Simulation summary

Q: What does r²SCAN+rVV10 give for In2SnS (I-42d)?
A: The E_above_hull is 80 meV/atom, the cohesion energy is 3.24 eV per atom, the DOS(EF) is 0.003 per eV per atom, the bare electronic specific heat coefficient γ is 0.024 mJ/(mol K²), the ρ is 5.17 g/cm^3 and the E_form (SOC) is -0.286 eV per atom.

Q: What does r²SCAN+U give for Ca2YbCu2O4Cl2 (I4/mmm)?
A: The E_above_hull is 86 meV/atom, the DOS(EF) is 0.53 per eV per atom, the bare electronic specific heat coefficient γ is 13.8 mJ/(mol K²), the ρ is 5.39 g/cm^3 and the E_form (SOC) is -2.313 eV per atom.

Q: What does r2SCAN give for AgCu₂SiF₈ (P-1, no. 2)?
A: The vib. entropy (50 K) is 44 J/(mol K), the vib. entropy (100 K) is 112 J/(mol K), the vib. entropy (200 K) is 228 J/(mol K), the vib. entropy (298 K) is 319 J/(mol K), the vib. entropy (600 K) is 505 J/(mol K) and the vib. entropy (1000 K) is 653 J/(mol K).

Q: What does r2SCAN give for U2PtSi3 (Pmm2)?
A: The E_above_hull is 21 meV/atom, the cohesion energy is 5.81 eV per atom, the DOS(EF) is 0.62 per eV per atom, the bare electronic specific heat coefficient γ is 8.76 mJ/(mol K²), the ρ is 10.65 g/cm^3 and the E_form (SOC) is -0.717 eV per atom.

Q: What does r²SCAN+rVV10 give for Sr₂RhZn (R3m, no. 160)?
A: The E_above_hull is 0.0 meV/atom, the cohesion energy is 3.19 eV per atom, the DOS(EF) is 0.79 per eV per atom, the bare electronic specific heat coefficient γ is 7.48 mJ/(mol K²) and the ρ is 4.48 g/cm^3.

Q: What does r²SCAN+rVV10 give for VO(PO4) (P4/n)?
A: The vib. entropy (50 K) is 4.9 J/(mol K), the vib. entropy (100 K) is 21.0 J/(mol K), the vib. entropy (200 K) is 63.7 J/(mol K), the vib. entropy (298 K) is 102.9 J/(mol K), the vib. entropy (600 K) is 195.3 J/(mol K) and the vib. entropy (1000 K) is 275.8 J/(mol K).
Experiment gives VO(PO4) (phase not stated) a standard entropy of 125.1 J/(mol K) (298 K).

Q: What does r2SCAN give for WCo₇ (P-6m2, no. 187)?
A: The E_above_hull is 161 meV/atom, the cohesion energy is 4.97 eV per atom, the DOS(EF) is 0.96 per eV per atom, the bare electronic specific heat coefficient γ is 18.08 mJ/(mol K²), the ρ is 11.17 g/cm^3 and the E_form (SOC) is 0.162 eV per atom.

Task: estimate the r2SCAN result for SrRuO3 (Pnma).
Answer: vib. entropy (50 K) 6.5 J/(mol K), vib. entropy (100 K) 27.0 J/(mol K), vib. entropy (200 K) 72.0 J/(mol K), vib. entropy (298 K) 109.5 J/(mol K), vib. entropy (600 K) 187.5 J/(mol K) and vib. entropy (1000 K) 249.0 J/(mol K)

Q: What does r2SCAN give for Pd2In with Zn on 2 of 8 In sites?
A: The relative formation volume is -9.80 %, the formation energy (E_form) is -0.547 eV/atom and the energy relative to competing phases is 0.012 eV/atom.

Q: What does r²SCAN+rVV10 give for Ti₇Te₁₂ (P-1, no. 2)?
A: The E_above_hull is 25 meV/atom, the cohesion energy is 4.22 eV per atom, the DOS(EF) is 0.46 per eV per atom, the bare electronic specific heat coefficient γ is 20.3 mJ/(mol K²), the ρ is 6.17 g/cm^3 and the E_form (SOC) is -0.825 eV per atom.

Task: estimate the r2SCAN result for SrNiZn₂ (R3m, no. 160).
Answer: E_above_hull 19 meV/atom, cohesion energy 2.58 eV per atom, DOS(EF) 0.52 per eV per atom, bare electronic specific heat coefficient γ 4.96 mJ/(mol K²) and ρ 5.52 g/cm^3

Task: estimate the PBEsol+DMFT result for TiTaNbRu₃ (P4mm, no. 99).
Answer: Sommerfeld parameter γ 13.452 mJ/(mol K²)

Q: What does r2SCAN give for CaCu₃Zn₂ (Cmcm, no. 63)?
A: The E_above_hull is 43 meV/atom, the cohesion energy is 2.94 eV per atom, the DOS(EF) is 0.41 per eV per atom, the bare electronic specific heat coefficient γ is 5.88 mJ/(mol K²) and the ρ is 6.09 g/cm^3.

Task: estimate the r2SCAN result for GaAs (Cmc2₁, no. 36).
Answer: mean linear expansion coefficient α at room temperature 5.779 ppm/°C, mode-averaged Grüneisen parameter at room temperature 0.742, constant-pressure heat capacity at room temperature 46.54 J/(mol K) and entropy S at T = 298.15 K 64.64 J/(mol K)
As measured, Ga0.5As0.5 (alloy, F-43m) has a standard entropy of 32.09 J/(mol K) (298 K, handbook value). As measured, GaAs (F-43m) has a linear thermal expansion coefficient of 5.73 10⁻⁶/K (300 K) and a Grüneisen parameter of 0.75 (high-temperature value, thermal expansion). As measured, GaAs (cubic, F-43m) has a heat capacity of 50 J/(mol K).

Q: What does r²SCAN+rVV10 give for a-Ge-Sb-Te (34 at.% Sb and 30 at.% Te, balance Ge) (remark: a learned potential made the glass)?
A: The vibrational entropy at 300 K is 5.40 k_B per atom and the vibrational zero-point energy is 21.6 meV/atom.

Task: estimate the r2SCAN result for gamma-TiCu (P4/nmm).
Answer: vib. entropy (50 K) 3.8 J/(mol K), vib. entropy (100 K) 16.6 J/(mol K), vib. entropy (200 K) 41.4 J/(mol K), vib. entropy (298 K) 59.0 J/(mol K), vib. entropy (600 K) 92.4 J/(mol K) and vib. entropy (1000 K) 117.6 J/(mol K)

Q: What does r²SCAN+rVV10 give for Y₈GeSb₃Te₄ (R-3m, no. 166)?
A: The E_above_hull is 4 meV/atom, the cohesion energy is 5.09 eV per atom, the DOS(EF) is 0.35 per eV per atom, the bare electronic specific heat coefficient γ is 13.3 mJ/(mol K²), the ρ is 5.97 g/cm^3 and the E_form (SOC) is -1.511 eV per atom.

Task: estimate the PBEsol+DMFT result for MnSi₂ (P6₂22, no. 180).
Answer: Sommerfeld parameter γ 12.816 mJ/(mol K²)

Q: What does r2SCAN give for TiWCu (P4/nmm, no. 129)?
A: The E_above_hull is 0.0 meV/atom, the cohesion energy is 5.64 eV per atom, the DOS(EF) is 0.51 per eV per atom, the bare electronic specific heat coefficient γ is 3.57 mJ/(mol K²), the ρ is 11.21 g/cm^3 and the E_form (SOC) is -0.115 eV per atom.

Q: What does r2SCAN give for Ca₃FeN₃ (P6₃/m, no. 176)?
A: The vib. entropy (50 K) is 6.3 J/(mol K), the vib. entropy (100 K) is 33.6 J/(mol K), the vib. entropy (200 K) is 98.7 J/(mol K), the vib. entropy (298 K) is 151.9 J/(mol K), the vib. entropy (600 K) is 261.1 J/(mol K) and the vib. entropy (1000 K) is 347.2 J/(mol K).

Task: estimate the r²SCAN+U result for CoFeAlO4 (P4122).
Answer: vib. entropy (50 K) 3.5 J/(mol K), vib. entropy (100 K) 18.2 J/(mol K), vib. entropy (200 K) 63.0 J/(mol K), vib. entropy (298 K) 107.1 J/(mol K), vib. entropy (600 K) 209.3 J/(mol K) and vib. entropy (1000 K) 294.0 J/(mol K)

Q: What does r2SCAN give for NiRu₃Rh₂ (P-1, no. 2)?
A: The E_above_hull is 70 meV/atom, the cohesion energy is 5.67 eV per atom, the DOS(EF) is 1.10 per eV per atom, the bare electronic specific heat coefficient γ is 15.54 mJ/(mol K²) and the ρ is 11.96 g/cm^3.

Task: estimate the r2SCAN result for Na4Mn3US8 (R-3m).
Answer: E_above_hull 29 meV/atom, cohesion energy 4.03 eV per atom, DOS(EF) 0.15 per eV per atom, bare electronic specific heat coefficient γ 5.8 mJ/(mol K²), ρ 3.89 g/cm^3 and E_form (SOC) -1.347 eV per atom

Task: estimate the self-consistent phonons (a learned potential corrected by r²SCAN, on DFT's structure as the potential relaxed it when warm) result for BaPb (Cmcm, no. 63) (temperature: 300).
Answer: lowest static phonon frequency in the supercell at room temperature (SCPH, r2SCAN-corrected potential) 14 cm-1, static-limit frequency of the lowest-lying mode that doubles the unit cell, from SCPH at room temperature with a machine-learned potential corrected to the r2SCAN level 20 cm-1, static frequency of the lowest Γ-point optical phonon at room temperature from SCPH with an r2SCAN-corrected potential 41 cm-1, anharmonicity score σ^A with quantum zero-point fluctuations at room temperature from SCPH using an r2SCAN-corrected machine-learned potential 0.24, SCPH phonon free energy at room temperature using a machine-learned potential corrected to r2SCAN -91.8 meV/atom and vibrational entropy at room temperature from SCPH with an r2SCAN-corrected machine-learning potential 109.6 J/(mol K)